First-principles data

## CoPd [R-3m], at 3 GPa
DFT (r2SCAN) results
calculated electronic band gap: 0.00 eV
experiment: Pd0.5Co0.5 (alloy) at ambient pressure: band gap 0 eV (metallic, no gap)

## cadmium gold iodide CdAuI3 [Fddd]
DFT (PBE) results
calculated electronic band gap: 3.21 eV

## Ge2ICl3 [P21/m]
hybrid DFT (HSE06) results
calculated electronic band gap: 2.93 eV

## rocksalt TlCl [Fm-3m]
hybrid DFT (HSE06) results
calculated electronic band gap: 3.02 eV
experiment: TlCl (Pm-3m): band gap 3.2 eV (single crystal, luminescence excitation spectra)

## Zr2IBr3 [Cm]
hybrid DFT (HSE06) results
calculated electronic band gap: 0.95 eV

## manganese zinc phosphide MnZn2P2 [P-3m1]
hybrid DFT (HSE06) results
calculated electronic band gap: 0.70 eV

## NaCl-type BaS
hybrid DFT (HSE06) results
calculated electronic band gap: 3.11 eV
experiment: band gap 3.8 eV (rock salt, indirect)

## Ga3AlP2As2 [Pmm2], +2% uniaxial strain along [001]
HSE06@PBE results
calculated electronic band gap: 1.77 eV

## sinoite (Si2N2O)
GW (G0W0 from PBE) results
calculated electronic band gap: 7.07 eV

## 2H-ScCuO2 [P63/mmc]
DFT (PBEsol) results
calculated electronic band gap: 2.35 eV
experiment: ScCuO2 (phase not stated): band gap 3.5 eV

## MgCdSn2P4 [I-4]
G0W0 with spin-orbit coupling results
calculated electronic band gap: 1.78 eV

## radium strontium lead fluoride RaSrPbF6 [Imm2]
hybrid DFT (HSE06) results
calculated electronic band gap: 6.31 eV

## ThUO2N2 [R-3m]
DFT (r2SCAN) results
calculated electronic band gap: 2.03 eV

## BaSb2Se2S2 [P-1]
DFT (r2SCAN) results
calculated electronic band gap: 0.63 eV

## rhombohedral Sb, -2% (0001) biaxial strain
DFT (PBE) results
calculated electronic band gap: 0.00 eV
experiment: unstrained Sb (amorphous): band gap 0.1 eV

## lead lanthanum sulfide PbLa2S4 [I-42d]
hybrid DFT (HSE06) results
calculated electronic band gap: 2.78 eV

## wurtzite AlN [P63mc], at 5 GPa
AM05 results
calculated electronic band gap: 4.45 eV
experiment: AlN (2H, P63mc) at ambient pressure: band gap 6.2 eV (direct)

## intermetallic Sr2RhGa3 [P6/mmm]
DFT (r2SCAN) results
calculated electronic band gap: 0.00 eV

## zirconium niobium titanium silicide ZrNbTi2Si4 [Pmm2], at p = 10 GPa
WC results
calculated electronic band gap: 0.00 eV

## NbSeBr [C2/m]
r2SCAN+D4 results
calculated electronic band gap: 0.00 eV

## intermetallic MnGa6 [Cmcm]
AM05 results
calculated electronic band gap: 0.00 eV

## radium gallium chloride RaGa2Cl8 [I-4]
hybrid DFT (HSE06) results
calculated electronic band gap: 5.60 eV

## Y4Nb3O12(AsO4) [P2]
r2SCAN+rVV10 results
calculated electronic band gap: 4.24 eV

## HgF2 [Fm-3m], -2.4% uniaxial strain along [111]
HSE06@PBE results
calculated electronic band gap: 2.85 eV